Simulation summary

r2SCAN+rVV10 predicts that SrCaGa<sub>6</sub> (Imm2, no. 44) has a density of 5.32 g/cm³, an energy above competing phases of 24 meV/atom, a cohesive energy of 3.31 eV/atom and a states at Fermi level of 0.27 per eV per atom.
isotropic Eliashberg theory in PBEsol gives Ti<sub>2</sub>MoZn (Fm-3m, no. 225) a superconducting temperature by isotropic Eliashberg theory of 7.7 K.
PBEsol predicts that wurtzite SiGe (P63mc) (-0.8% biaxial strain in the (0001) plane) has a calculated band gap of 0.3 eV. As measured, Si0.5Ge0.5 (alloy, amorphous) has an optical gap of 1.43 eV (film, hydrogenated a-Si,Ge:H, about 50 at.% Ge, magnetron sputtered, Tauc plot).
r2SCAN+rVV10 gives Li<sub>3</sub>BiHS<sub>4</sub> (P-6m2, no. 187) a density of 3.79 g/cm³ and a cohesive energy of 3.33 eV/atom.
r2SCAN+rVV10 gives h-boron nitride (P6<sub>3</sub>/mmc, no. 194) ([1-100] axis strained uniaxially by +1.2%) a calculated band gap of 4.0 eV. Experiment gives unstrained BN (hexagonal, P63/mmc) a band gap of 5.97 eV (single crystal).
PBE gives Nb3Co4Si4 (Immm) a shear modulus of 120 GPa and a Young's modulus of 304 GPa.
PET-OMAD-S (machine-learned potential) predicts that B3 aluminium phosphide ([111] axis strained uniaxially by +1%) has a volume of 21 Å³/atom.
r2SCAN+rVV10 gives Cs<sub>3</sub>Rb<sub>3</sub>Sc<sub>2</sub>Cl<sub>12</sub> (Ia-3d, no. 230) a volume of 37 Å³/atom.
PET-MAD-S 1.6 (machine-learned potential) predicts that Al<sub>2</sub>BAs<sub>3</sub> (P3m1, no. 156) (shear strain of +2.4% between the [1-100] and [0001] directions) has an energy relative to the unstrained cell of 1.432 meV/atom and a shear stress of 1.050 GPa.
LDA gives delafossite CuGaO2 (R-3m) a calculated smallest direct gap of 1.756 eV. When CuGaO2 (Pna21) is measured, the optical gap is 1.47 eV (at an unstated temperature, by diffuse reflectance, on a powder).
PBE gives In<sub>2</sub>GeHfO<sub>7</sub> (Cm, no. 8) (ε<sub>biax</sub> = +3% in the (001) plane, all other strains zero) an energy relative to the unstrained cell of 21.56 meV/atom and a mean in-plane stress, positive in tension of 7.328 GPa.
r2SCAN with independent particles and HSE06's gap, where absorption reaches 1 per μm gives Rb<sub>2</sub>CuTaS<sub>4</sub> (Fddd, no. 70) (remark: by direct transitions alone, 0.35 eV above the indirect gap) a photon energy at which absorption reaches 1 per μm of 3.32 eV.
PET-OMAD-S (machine-learned potential) predicts that TaTiSi (P3m1, no. 156) (remark: without LO-TO splitting) has a highest zone-center phonon of 380 cm-1.
r2SCAN+U gives Cs5K2Fe2F11 (I4mm) a largest atomic moment of 3.44 μB, a magnetisation of 0.00 T and a lead of parallel spins over the best other order of -33 meV per magnetic atom.
r2SCAN gives lutetium tantalate (LuTaO<sub>4</sub>) (P2<sub>1</sub>/c, no. 14) a magnetic moment of 0.0 μB/atom.
r2SCAN predicts that Zr2Pt3Si (R-3m) has a magnetic moment of 0.2 μB/atom.
PBEsol with the coupling to phonons gives BaCa (Pm-3m) a Sommerfeld coefficient γ of 13.45 mJ/(mol K²).
PBEsol predicts that LaSF (P4/nmm) (remark: without LO-TO splitting) has a highest zone-center phonon of 335 cm-1.
PBEsol gives NiAs-type SnCu (ε<sub>biax</sub> = -2.4% in the (0001) plane) a calculated band gap of 0.0 eV.
r2SCAN with independent particles and HSE06's gap, where absorption reaches 1 per μm predicts that LiGeCl<sub>3</sub> (R-3, no. 148) (gap: HSE06, wavelength: 589, thickness: 500) (remark: by direct transitions alone, 0.31 eV above the indirect gap) has a photon energy at which absorption reaches 1 per μm of 4.98 eV.
r2SCAN predicts that SnSi<sub>3</sub> (Fmm2, no. 42) (ε<sub>biax</sub> = +1% in the (001) plane) has a lattice constant a of 4.064 Å, a lattice constant b of 9.736 Å, a lattice constant c of 10.10 Å, a density of 3.372 g/cm³, a mean distance to the nearest neighbour of 2.426 Å and a shortest distance from Si to its first shell of neighbours of 2.380 Å.
r2SCAN+rVV10 predicts that CsNaSe (P63/mmc) has a formation energy of -1.3 eV/atom.
PET-OMAD-S (machine-learned potential) gives Ta<sub>3</sub>NbC<sub>4</sub> (I4/mmm, no. 139) a lowest optical phonon at the zone centre (negative if imaginary) of 75.63 cm⁻¹.
r2SCAN+U predicts that Ba<sub>8</sub>Co<sub>6</sub>Nb<sub>2</sub>O<sub>23</sub> (P-3m1, no. 164) (remark: the magnetic order is undecided) has a magnetic moment of 0.3 μB/atom.